First-principles data

- Zr3ZnP (Cmcm): PET-MAD-S 1.6 (machine-learned potential) (remark: doubtful: it relaxed to a cell whose proportions differ from the given one's by over 8%; without LO-TO splitting) highest zone-center phonon 435 cm⁻¹
- trigonal Ca2SF2 (P-3m1, #164), strained +1.5% in shear between [0001] and [1-100]: PET-OMat-S (machine-learned potential) (remark: without LO-TO splitting) highest zone-center phonon 319 cm⁻¹
- Ge2Si3C3 (P3m1): PET-OMAD-S (machine-learned potential) (remark: without LO-TO splitting) highest zone-center phonon 795 cm⁻¹
- tetragonal InSb2O4Br (P4/mmm, #123): DFT-HSE06 (remark: without LO-TO splitting) highest zone-center phonon 582 cm⁻¹
- hexagonal Ni5Ta (P-62m, #189), uniaxial strain ε = -1.5% along [0001]: DFT-HSE06 (remark: without LO-TO splitting) highest zone-center phonon 308 cm⁻¹
- rhombohedral BiInSe2 (R3m, #160): DFT-r2SCAN (remark: without LO-TO splitting) highest zone-center phonon 158 cm⁻¹
- Lu6AsS4 (Cmcm): DFT-PBEsol (remark: without LO-TO splitting) highest zone-center phonon 344 cm⁻¹
- monoclinic In2AgBa2O6 (C2/m, #12): SevenNet-l3i5 (machine-learned potential) (remark: without LO-TO splitting) highest zone-center phonon 550 cm⁻¹
- hexagonal SnRh (P6_3/mmc, #194), using the RhBi cell parameters: DFT (LDA) (remark: without LO-TO splitting) highest zone-center phonon 180 cm⁻¹
- NiAs-type magnesium selenide (P6_3/mmc, #194), biaxial ε_∥ = +0.75%, (0001) plane: DFT-r2SCAN (remark: without LO-TO splitting) highest zone-center phonon 373 cm⁻¹
- V2OF5 (P1): r2SCAN+U (remark: without LO-TO splitting) highest zone-center phonon 831 cm⁻¹
- Heusler SnCo2Mn, strained +1.12% in shear between [110] and [001]: DFT-r2SCAN (remark: without LO-TO splitting) highest zone-center phonon 254 cm⁻¹
- monoclinic SrO2 (strontium peroxide) (C2/c, #15), biaxial ε_∥ = -2.25%, (001) plane: DFT-r2SCAN (remark: without LO-TO splitting) highest zone-center phonon 910 cm⁻¹; vs measured: unstrained SrO2 (I4/mmm): highest zone-centre phonon 865 cm⁻¹ (powder, Raman)
- BN (F-43m): DFT-HSE06 (remark: without LO-TO splitting) highest zone-center phonon 1082 cm⁻¹; vs measured: highest zone-centre phonon 1056 cm⁻¹ (zinc blende (cubic), Raman scattering)
- Rb3VF6 (C2/m): r2SCAN+U (remark: without LO-TO splitting) highest zone-center phonon 521 cm⁻¹
- trigonal AlCo2Si2 (P-3m1, #164), biaxial ε_∥ = +1%, (0001) plane: PET-OMat-S (machine-learned potential) (remark: without LO-TO splitting) highest zone-center phonon 427 cm⁻¹
- monoclinic PbLi2Rb2O4 (C2/m, #12): MACE-MPA-0 (machine-learned potential) (remark: without LO-TO splitting) highest zone-center phonon 535 cm⁻¹
- TeO2 (C2), +3% biaxial strain in the (100) plane, other dimensions held: DFT-r2SCAN (remark: without LO-TO splitting) highest zone-center phonon 780 cm⁻¹; vs measured: unstrained TeO2 (P43212): highest zone-centre phonon 786 cm⁻¹ (single crystal, 85 K, Raman scattering)
- orthorhombic Bi2Ca (Cmcm, #63): r2SCAN+rVV10 (remark: without LO-TO splitting) highest zone-center phonon 173 cm⁻¹
- monoclinic Ga5InTe3Se3 (Cm, #8), uniaxial strain ε = +2% along [010]: rVV10 (remark: without LO-TO splitting) highest zone-center phonon 265 cm⁻¹
- tetragonal C12H16AgBF4N4O2 (P-4, #81): r2SCAN+rVV10 (remark: without LO-TO splitting) highest zone-center phonon 3100 cm⁻¹
- NiSi2 (Fm-3m), -2.25% biaxial strain in the (110) plane, other dimensions held: HISS (remark: without LO-TO splitting) highest zone-center phonon 390 cm⁻¹
- monoclinic SnHgCu2Te2Se2 (C2, #5): r2SCAN+rVV10 (remark: without LO-TO splitting) highest zone-center phonon 219 cm⁻¹
- monoclinic ordered Ge0.5Si0.5O2 (P2_1/c, #14): DFT-PBEsol (remark: without LO-TO splitting) highest zone-center phonon 870 cm⁻¹